DFT results

crystal & symmetry & system & method & result & lab value \\
\hline
scandium manganese gallium carbide (Sc2Mn2Ga2C) & C2/m & at 20 GPa & PBEsol & lattice constant a 10.05 Å; b-axis length 3.134 Å; c-axis lattice parameter 6.684 Å; crystal density 6.574 g/cc; average nearest-neighbour interatomic distance 2.069 Å; shortest Mn–neighbor distance in the first coordination shell 1.779 Å & - \\
Cu3TaS2Te2 & Cmm2 & - & r²SCAN & lattice constant a 7.975 Å; b-axis length 8.298 Å; c-axis lattice parameter 5.691 Å; crystal density 6.093 g/cc; average nearest-neighbour interatomic distance 2.396 Å; shortest S–neighbor distance in the first coordination shell 2.305 Å & - \\
weissbergite (TlSbS2) & P-1 & - & LDA & lattice constant a 5.937 Å; b-axis length 6.178 Å; c-axis lattice parameter 11.528 Å; unit-cell parameter α 103.04 degrees; ∠(a, c) 96.06 degrees; unit cell angle ∠(a, b) 105.14 degrees & a = 6.123, b = 6.293, c = 11.838 Å (on the paper's own axes) \\
Nb2Al intermetallic & I4/mcm & Zn incorporated on the Al sublattice, 1 in 16 & r²SCAN & lattice constant a 6.335 Å; c-axis lattice parameter 5.185 Å; doped-site bond distance d_avg, averaged over the 10 nearest neighbours 2.678 Å; relative change in mean atomic volume -0.246 % & - \\
Ga3BP4 & R3m & at 10 GPa & PBEsol & lattice constant a 3.574 Å; c-axis lattice parameter 35.64 Å; crystal density 4.346 g/cc; average nearest-neighbour interatomic distance 2.146 Å; shortest Ga–neighbor distance in the first coordination shell 2.238 Å; longest Ga bond length in the first coordination shell 2.280 Å & - \\
strontium scandium titanium oxide (Sr3ScTi2O9) & P-3m1 & - & r²SCAN & lattice constant a 5.615 Å; c-axis lattice parameter 6.887 Å & - \\
CaSnS2 & P4/nmm & started as P21/m & PBEsol & lattice constant a 4.029 Å; c-axis lattice parameter 11.47 Å; crystal density 3.975 g/cc; average nearest-neighbour interatomic distance 2.816 Å; smallest separation between any tin atom and another atom 2.846 Å & - \\
layered LiCoO2 & R-3m & - & r2SCAN0 & lattice constant a 2.781 Å; c-axis lattice parameter 13.934 Å & a = 2.816, c = 14.08 Å (powder X-ray diffraction) \\
ilmenite-type MgGeO3 & - & - & HSE06 & lattice constant a 4.936 Å; c-axis lattice parameter 13.75 Å; crystal density 4.977 g/cc; average nearest-neighbour interatomic distance 1.892 Å; shortest Mg–neighbor distance in the first coordination shell 2.019 Å; longest Mg bond length in the first coordination shell 2.182 Å & a = 4.932, c = 13.723 Å (ilmenite, 40 K, X-ray powder diffraction), density = 4.97 g/cm³ (ilmenite) \\
BaSrNi2Zn2Ge4 & C222 & at 4 GPa & r²SCAN & lattice constant a 5.950 Å; b-axis length 10.41 Å; c-axis lattice parameter 5.971 Å; crystal density 6.859 g/cc; average nearest-neighbour interatomic distance 2.614 Å; shortest Sr–neighbor distance in the first coordination shell 3.251 Å & - \\
orthorhombic GeSe & - & - & r2SCAN+rVV10 & lattice constant a 10.99 Å; b-axis length 3.794 Å; c-axis lattice parameter 4.561 Å & a = 10.82, c = 4.403 Å (orthorhombic black-phosphorus-like, Pnma setting, X-ray diffraction, on the paper's own axes) \\
barium tantalum oxide (Ba3Ta2O8) & R-3m & - & r²SCAN & lattice constant a 6.074 Å; c-axis lattice parameter 21.34 Å; crystal density 6.590 g/cc; average nearest-neighbour interatomic distance 2.031 Å; mean interatomic distance between barium and its 4 nearest neighbouring atoms 2.721 Å & - \\
Si3Se4 & Pbam & +1.6% uniaxial strain along [010] & r²SCAN & lattice constant a 8.193 Å; b-axis length 10.85 Å; c-axis lattice parameter 3.604 Å; crystal density 4.151 g/cc; average nearest-neighbour interatomic distance 2.450 Å; shortest Si–neighbor distance in the first coordination shell 2.428 Å & - \\
La2NiO4 & Cmce & - & PBEsol & lattice constant a 5.302 Å; b-axis length 12.77 Å; c-axis lattice parameter 5.355 Å; crystal density 7.339 g/cc; average nearest-neighbour interatomic distance 2.136 Å; shortest O–neighbor distance in the first coordination shell 1.885 Å & a = 5.45, b = 12.512, c = 5.527 Å (diffraction, on the paper's own axes); La2NiO4 (Fmmm): density = 7.02 g/cm³ (powder, 298 K, from literature cell parameters, X-ray density) \\
hexagonal ReB2 & - & - & LDA & lattice constant a 2.874 Å; c-axis lattice parameter 7.413 Å & a = 2.9, c = 7.476 Å (powder X-ray diffraction) \\
CsY5S8 & C2/m & -3.6% biaxial strain in the (001) plane & r²SCAN & lattice constant a 19.66 Å; b-axis length 3.856 Å; c-axis lattice parameter 9.967 Å; crystal density 3.771 g/cc; average nearest-neighbour interatomic distance 2.727 Å; shortest Cs–neighbor distance in the first coordination shell 3.714 Å & - \\